Calculated properties

Crystal; Space group; Case; measured; Functional; Volume [Å³ per atom]
CaNi4Si4Y; Cmmm, No. 65; -; -; r²SCAN; 14.9
Bi2N2Th3; I4/mmm, No. 139; -; -; r²SCAN; 25.6
wurtzite indium(III) phosphide; -; -; InP (F-43m): volume 25.03 Å³/atom (diffraction); r2SCAN+rVV10; 25.5
Cl8MgMn2Pb; P2/m, No. 10; -; -; r2SCAN+U+rVV10; 24.1
Au2Fr2P2Se6; C2/m, No. 12; -; -; r2SCAN+rVV10; 30.8
Y8PdTe4Se3; R-3m; -; -; r2SCAN+rVV10; 26.6
C4H20B20Te4; P-1, No. 2; -; -; r2SCAN+rVV10; 11.2
SSb2Te2; P2/m, No. 10; uniaxially strained by -2% along [010]; -; HSE06+D3; 29.6
Hg7In; Fm-3m, No. 225; -; -; HISS; 25.7
InGaS3; P61; -1.5% uniaxial strain along [0001]; -; PET-OMat-S (machine-learned potential); 24.7
hexagonal barium vanadium trisulfide; P6_3/mmc, No. 194; -; volume 22.06 Å³/atom (diffraction); r²SCAN; 22.4
Mo15V; Cmmm, No. 65; -; -; r²SCAN; 15.5
NiWSe4; P2/c; +0.75% uniaxial strain along [100]; -; r²SCAN; 19.3
CeK2Se4Sn; P2/m, No. 10; -; -; r2SCAN+rVV10; 29.9
Cl6GeSr; Fm-3m, No. 225; -; -; rev-vdW-DF2; 34.9
ordered Ta1.5Nb0.5W3Ti; Immm, No. 71; -; -; r²SCAN; 16.5
Zn4BeS5; I-4; -; -; r²SCAN; 18.4
LaLuO8V2; I-4m2, No. 119; -; -; PBEsol; 13.8
Ca4ClF7; Pm, No. 6; -; -; BLYP+D3; 15.6
Al9Fe3Y; C2/m, No. 12; -; -; r²SCAN; 15.1
Cs3KI4; Cmmm; -; -; r2SCAN+rVV10; 53.2
S4Sn3Zn; Pm-3m, No. 221; -; -; PBEsol; 21.8
CuSe6Y3; P-1, No. 2; -; -; HSE06; 25.3
cubic cadmium(II) sulfide; F-43m, No. 216; uniaxially strained by -2% along [001]; unstrained CdS (F-43m): volume 24.81 Å³/atom (diffraction); r²SCAN; 25.3
MoB3; R-3m; +0.8% biaxial strain in the (0001) plane; -; CHGNet 0.3.0 (machine-learned potential); 9.4
NiRhScY; F-43m, No. 216; -; -; SevenNet-l3i5 (machine-learned potential); 18.4
BrPb2Sb; R-3m, No. 166; -; -; mBEEF; 34.0
GeK4P4S12; C2/c, No. 15; -; volume 25.91 Å³/atom (293 K, diffraction); vdW-DF2; 27.7
AlFe4Ge; C2/m, No. 12; -; -; r²SCAN; 12.4
Ra2ZnBi2; Ibam; -; -; r2SCAN+rVV10; 39.8
Cs3Hg2PaSe6; C2/m, No. 12; -; -; r2SCAN+rVV10; 33.8
K2Np3O14Se2; P-1, No. 2; -; -; r²SCAN; 17.0